Calculated properties

DFT (LDA) run on matlockite-type BaClF in P4/nmm finished: volume per atom = 22 Å³/atom; vs experiment: volume = 23.25 Å³/atom (diffraction)
DFT-r2SCAN run on Fe3B0.25C0.75 in Pnma, random alloy finished: volume per atom = 10 Å³/atom
DFT-r2SCAN run on intermetallic Ti6TaSn in Amm2 finished: volume per atom = 18 Å³/atom
DFT-HSE06 run on MoW2RuCN in Imm2 finished: volume per atom = 12 Å³/atom
DFT-r2SCAN run on Ag2BiAsSe4 in Imma finished: volume per atom = 23 Å³/atom
DFT-r2SCAN run on intermetallic LiMgAl2 in F-43m finished: volume per atom = 17 Å³/atom
DFT-HSE06 run on Ag2In4BiSbTe4 in C222 finished: volume per atom = 35 Å³/atom
DFT-r2SCAN run on scandium tungstate in Pbcn finished: volume per atom = 18 Å³/atom; vs experiment: volume = 18.19 Å³/atom (100 K, diffraction)